DFT results

Formula	Space group	System	measured	Theory	Volume [Å³/atom]
monoclinic IrSiS	P2₁/c	-	-	r²SCAN+rVV10	15.6
monoclinic iodosyl sulfate	C2/c	-	-	r²SCAN+rVV10	15.9
CsBF4	P63mc	-	CsBF4 (Pnma): volume = 18.14 Å³/atom (diffraction)	HSE06	19.9
hafnon (hafnium(IV) silicate)	-	-	volume = 10.73 Å³/atom (diffraction)	PBE	10.9
monoclinic PdPt₂Cl₆	C2/m	-	-	r²SCAN+rVV10	22.6
hexagonal SrCuAs	P6₃/mmc	-	-	r²SCAN+rVV10	22.0
CuAu-I Ga₀.₅Al₀.₅As	-	uniaxially strained by +0.8% along [001]	-	r²SCAN	22.9
monoclinic Na₂Co₃Al₂O₉	C2/m	-	-	r²SCAN+U	11.1